Simulation summary

Formula  Space group  System  Functional  Remark  Result  lab value
ordered Ga0.5Al1.5BP3  C2, #5  As-on-P substitution (AsP) (next to 2 Al and 2 B), sublattice concentration 1/18  TPSSh  -  theoretical widest band gap in the vicinity of the Fermi level 1.475 eV; theoretical HOMO-LUMO gap 1.475 eV  -
Mg2SiO4  Cmc21  Cr substituting for Mg (4-fold site), 1 in 12  RS-DDH  -  theoretical widest band gap in the vicinity of the Fermi level 5.583 eV; theoretical HOMO-LUMO gap 5.583 eV; net spin magnetic moment per cell 4 μB; maximum spin magnetic moment on a single atom 3.270 μB  undoped Mg2SiO4 (forsterite, Pnma): band gap 8.4 eV (single crystal)
ferroelectric LiNbO3  -  Bi-on-Nb substitution (BiNb), sublattice concentration 1/8  r²SCAN+D3(BJ)  -  theoretical widest band gap in the vicinity of the Fermi level 2.537 eV; theoretical HOMO-LUMO gap 2.537 eV  undoped LiNbO3 (R3c): optical gap 3.81 eV (optical absorption)
beta-NaFeO2-type MgSiN2  -  As-on-N substitution (AsN) (site 1 of 2), sublattice concentration 1/16  SCAN  -  theoretical widest band gap in the vicinity of the Fermi level 3.500 eV; theoretical HOMO-LUMO gap 3.500 eV  undoped MgSiN2 (wurtzite-type superstructure, orthorhombic, Pna21): band gap 5.6 eV (powder, X-ray absorption and emission spectroscopy)
ordered Mg0.5Cd0.5Se0.75Te0.25  C2, #5  Sb-on-Se substitution (SbSe) (site 2 of 2), sublattice concentration 1/12  DFT (LDA)  doubtful  theoretical widest band gap in the vicinity of the Fermi level 0.767 eV  -
Hg2Zn2S3Se  Pm  -  DFT-HSE06  -  theoretical widest band gap in the vicinity of the Fermi level 1.270 eV; theoretical HOMO-LUMO gap 1.270 eV  -
YAgSeTe  Cmm2, #35  neutral Ag-on-Y antisite defect (AgY) (next to 4 Se and 2 Te), 32-atom simulation cell  DFT-HSE06  -  theoretical widest band gap in the vicinity of the Fermi level 1.225 eV; theoretical HOMO-LUMO gap 0.000 eV  -
cristobalite-type GeO2  P4_12_12, #92  Ag-on-Ge substitution (AgGe), sublattice concentration 1/8  DD-PBE0  doubtful  theoretical widest band gap in the vicinity of the Fermi level 2.329 eV  undoped GeO2 (rutile, P42/mnm): band gap 4.68 eV
K4GaBr5  I4, #79  neutral Br-site vacancy (VBr) (6-fold site), 30-atom simulation cell  DFT-PBEsol  -  theoretical widest band gap in the vicinity of the Fermi level 2.338 eV; theoretical HOMO-LUMO gap 0.637 eV  -
YVO4  I4_1/amd, #141  Bi-on-vanadium substitution (Bi_V), sublattice concentration 1/6  DFT-HSE06  -  theoretical widest band gap in the vicinity of the Fermi level 3.783 eV; theoretical HOMO-LUMO gap 3.783 eV  YVO4 (I41/amd): optical gap 3.78 eV (at an unstated temperature, by optical absorption, on a single crystal)
CaF2  Pnma  Zn substituting for Ca, 1 in 8  DFT-HSE06  -  theoretical widest band gap in the vicinity of the Fermi level 8.502 eV; theoretical HOMO-LUMO gap 8.502 eV  undoped CaF2 (Fm-3m): band gap 12.6 eV
BaSc2Se4O12  P-1, #2  neutral native Sc interstitial (Sc_i), 38-atom simulation cell  DFT-PBEsol  doubtful  theoretical widest band gap in the vicinity of the Fermi level 1.145 eV  -
BaMgSiS4  P21/m  Al substituting for Mg, 1 in 4  DFT-r2SCAN  -  theoretical widest band gap in the vicinity of the Fermi level 1.420 eV; theoretical HOMO-LUMO gap 0.888 eV  -
Tl2PdClBr3  Amm2, #38  neutral Cl-on-Tl antisite defect (ClTl), 28-atom simulation cell  DFT-HSE06  -  theoretical widest band gap in the vicinity of the Fermi level 1.352 eV; theoretical HOMO-LUMO gap 1.352 eV  -
Cd3Hg2Zn2S7  Cm  Al substituting for Hg (site 1 of 2), 1 in 6  DFT-HSE06  -  theoretical widest band gap in the vicinity of the Fermi level 1.369 eV; theoretical HOMO-LUMO gap 0.000 eV  -
RbSbS2  P-1  As substituting for S (site 3 of 4), 1 in 16  DFT-HSE06  -  theoretical widest band gap in the vicinity of the Fermi level 1.309 eV; theoretical HOMO-LUMO gap 1.215 eV; net spin magnetic moment per cell 1 μB; maximum spin magnetic moment on a single atom 0.477 μB  -
Ca2NCl  P6_3/mmc, #194  neutral N-site vacancy (VN), 32-atom simulation cell  DFT-HSE06  -  theoretical widest band gap in the vicinity of the Fermi level 1.872 eV; theoretical HOMO-LUMO gap 0.000 eV  -
ordered Ga0.2Al0.8P0.8As0.2  I-4, #82  -  mBJ  -  theoretical widest band gap in the vicinity of the Fermi level 2.373 eV; theoretical HOMO-LUMO gap 2.373 eV  -
Mg2GeSi2O8  C2/m, #12  -  DSH  -  theoretical widest band gap in the vicinity of the Fermi level 7.274 eV; theoretical HOMO-LUMO gap 7.274 eV  -
Cu2MoSe4  I-42m, #121  W-on-Mo substitution (WMo), sublattice concentration 1/5  DFT-r2SCAN  -  theoretical widest band gap in the vicinity of the Fermi level 1.061 eV; theoretical HOMO-LUMO gap 1.061 eV  -
Nb2AsP  Pc  -  DFT-HSE06  doubtful: the k-points may have missed a band edge, or a crossing of bands  theoretical widest band gap in the vicinity of the Fermi level 0.332 eV; theoretical HOMO-LUMO gap 0.332 eV  -